With DFT (PBEsol), we obtain for L12 hafnium trialuminide in No. 221 a density of states within about 0.2 eV of the Fermi level of 0.429 states/eV per atom, a mean Fermi velocity of 8.191 10⁵ m/s, a Drude plasma energy (mean over directions) of 7.292 eV and a resistivity times mean free path, ρλ (mean over directions) of 8.625 10⁻¹⁶ Ω m².

Calculations on Na3La3Mo20S46 in P1 with a learned potential, on a structure that the potential relaxed and DFT didn't yield a volume by a learned potential, on a structure that it relaxed and DFT didn't of 18.86 Å³ per atom, a formation energy by a learned potential, on a structure that it relaxed and DFT didn't of -1.100 eV per atom and an energy above rivals by a learned potential, on a structure that it relaxed and DFT didn't of 40 meV per atom.

With r2SCAN meta-GGA, we obtain for KGaSnO4 in No. 11 a density of 4.68 g/cm³, an energy above competing phases of 22 meV/atom and a cohesive energy of 4.56 eV/atom.

With r2SCAN meta-GGA, we obtain for fcc copper (+1% uniaxial strain along [111]) a resistivity times mean free path, ρλ (in the basal plane) of 6.588 10⁻¹⁶ Ω m², a resistivity times mean free path, ρλ (along c) of 6.631 10⁻¹⁶ Ω m², an energy relative to the unstrained cell of 0.620 meV/atom and a uniaxial stress, positive in tension of 1.925 GPa.

Calculations on zinc-blende GaN in F-43m with WC yield a mean electron mass of 0.16 electron masses. As measured, it has an electron mass of 0.15 m_e (zincblende).

With an independent-particle absorption spectrum (r2SCAN, shifted to HSE06's gap), we obtain for Bi2GeTeO8 in P-1 (gap: HSE06, wavelength: 589, thickness: 500) a Abbe number of 28.0.

With HSE06+D3, we obtain for MnFe2O2F4 in No. 136 a calculated least direct gap of 2.36 eV and a density of 4.45 g/cm³.

With DFT (PBEsol), we obtain for B2 MgAg in No. 221 (at 10 GPa) a volume of 15.9 Å³ per atom. In the lab, MgAg (Pm-3m) at ambient pressure shows a volume of 17.64 Å³/atom (diffraction).

Calculations on RbOsOF4 in C2/m with r2SCAN+rVV10 yield a density of 5.97 g/cm³, an energy above competing phases of -23 meV/atom and a cohesive energy of 4.52 eV/atom.

With MACE-MPA-0 (machine-learned potential), we obtain for the (111) surface plane of ceria (CeO2) in No. 225 (6.3 Å film) a surface energy of 0.56 J/m². In the lab, CeO2 (Fm-3m) shows a mean surface energy of 1.16 J/m² (surface enthalpy, anhydrous surface, averaged over facets, calorimetry on nanoparticles).

Calculations on Fr2TeI4Br2 in No. 139 with r2SCAN+rVV10 yield a density of 5.39 g/cm³ and an energy above competing phases of 8 meV/atom.

Calculations on VRu3C in No. 221 with r2SCAN meta-GGA yield a density of 9.62 g/cm³, a cohesive energy of 6.18 eV/atom and a states at Fermi level of 0.853 per eV per atom.

With DFT-LDA, we obtain for cadmium zirconate in No. 148 an elastic constant C33 of 182.2 GPa, an elastic constant C44 of 37.34 GPa, a Poisson's ratio (Hill average) of 0.365, a longitudinal speed of sound in a polycrystal of 5.898 km/s, a transverse speed of sound in a polycrystal of 2.720 km/s and an elastic Debye temperature of 390.6 K.

Calculations on CeRhPd2 in No. 123 with r2SCAN meta-GGA yield a density of 11.06 g/cm³, a cohesive energy of 5.18 eV/atom and a states at Fermi level of 0.56 per eV per atom.

Calculations on germanium dioxide in No. 9 (+0.75% biaxial strain in the (001) plane) with DFT (PBE) yield a mean electron mass of 0.50 electron masses.

Calculations on fluorite-type strontium chloride in No. 225 (+1% biaxial strain in the (001) plane) with DFT-LDA yield an energy relative to the unstrained cell of 1.502 meV/atom and a mean in-plane stress, positive in tension of 0.878 GPa.

With r2SCAN+rVV10, we obtain for NaTlS3 in No. 36 (no spin) a volume of 23.6 Å³ per atom.

With DFT (PBE), we obtain for Ba3Rh4Ge4 in No. 217 a volume of 22.6 Å³ per atom.

With r2SCAN meta-GGA, we obtain for Nb2RuP3 in No. 155 a density of 6.93 g/cm³, an energy above competing phases of 117 meV/atom, a cohesive energy of 5.73 eV/atom and a states at Fermi level of 0.34 per eV per atom.

Calculations on thallium(III) iodate in No. 148 with r2SCAN+rVV10 yield a density of 6.13 g/cm³, an energy above competing phases of -28 meV/atom and a cohesive energy of 2.93 eV/atom.

Calculations on Sr5BiNi2O10 in I4/mmm with r2SCAN meta-GGA yield a net moment of 0.06 μB per atom.

With r2SCAN meta-GGA, we obtain for Pt3Si in No. 140 a volume of 14.7 Å³ per atom.

Calculations on Ge, doped with 10^20.06 cm⁻³ Ga, grown at 900 °C with VASP (PBEsol) (remark: in holes, at the solubility limit) yield a log10 of the doping limit per cm³ of 20.96.

With r2SCAN+rVV10, we obtain for barium hexafluorotitanate in No. 166 a volume of 14.0 Å³ per atom.